Computed values

[DFT-HSE06] C3H10Cd2N2Se2 (Cmc2_1, #36): calculated minimum direct band gap = 3.40 eV, calculated Eg^SOC = 3.30 eV
[DFT-HSE06] Mg4SeTe3 (P-4m2, #115): calculated minimum direct band gap = 3.06 eV, calculated Eg^SOC = 2.78 eV, calculated direct band gap with SOC = 2.78 eV
[DFT-HSE06] Cl6Li2NaRh (R3, #146): calculated minimum direct band gap = 3.48 eV, calculated Eg^SOC = 3.45 eV
[DFT-HSE06] O2Zr (C2/m, #12): calculated minimum direct band gap = 6.20 eV, calculated Eg^SOC = 6.13 eV [expt.: O2Zr (monoclinic, P21/c): smallest direct gap 5.3 eV (electron energy loss spectroscopy); O2Zr (phase not stated): band gap 5.8 eV]
[GW (G0W0 from r²SCAN)] AgKO (I4/mmm, #139): calculated minimum direct band gap = 3.58 eV, Z factor at the valence band edge = 0.71, QP renormalization factor Z_CBM = 0.80, calculated Eg^SOC = 3.32 eV, calculated direct band gap with SOC = 3.55 eV
[DFT-HSE06] AgAu2F8 (C2, #5): calculated minimum direct band gap = 1.44 eV
[DFT-HSE06] As4BeGe2Zn (I-42m, #121): calculated minimum direct band gap = 0.73 eV, calculated Eg^SOC = 0.35 eV, calculated direct band gap with SOC = 0.62 eV
[DFT-HSE06] Al2BeMgN6Si2 (P1, #1): calculated minimum direct band gap = 6.25 eV
[DFT-HSE06] CsNaPtSb2 (Cmcm): calculated minimum direct band gap = 1.17 eV, calculated Eg^SOC = 0.99 eV, calculated direct band gap with SOC = 1.13 eV
[DFT-HSE06] O7PbRb2Si2 (C2/c, #15): calculated minimum direct band gap = 3.72 eV, calculated Eg^SOC = 3.74 eV, calculated direct band gap with SOC = 3.74 eV
[HSE06+D3] HgTe2Zn (I-42d, #122): calculated minimum direct band gap = 1.17 eV, calculated Eg^SOC = 0.87 eV, density = 7.15 g cm⁻³, formation energy ΔEcp relative to the most competing phases = 2 meV atom⁻¹
[DFT-HSE06] Nb2O6Pb (R3, #146): calculated minimum direct band gap = 4.10 eV, calculated Eg^SOC = 4.04 eV, calculated direct band gap with SOC = 4.07 eV
[G0W0 from r²SCAN] wolframite-type MnO4W, on the r2SCAN+U structure: calculated minimum direct band gap = 3.26 eV
[DFT-HSE06] Ho2K3ScTe6 (C2/m, #12) (remark: 4f levels left out): calculated minimum direct band gap = 2.55 eV, calculated Eg^SOC = 1.49 eV, calculated direct band gap with SOC = 2.25 eV
[DFT-HSE06] UCl3·7H2O (P-1, #2): calculated minimum direct band gap = 2.79 eV
[DFT-HSE06] Ba2F10HP (P-1, #2): calculated minimum direct band gap = 8.38 eV, calculated Eg^SOC = 8.37 eV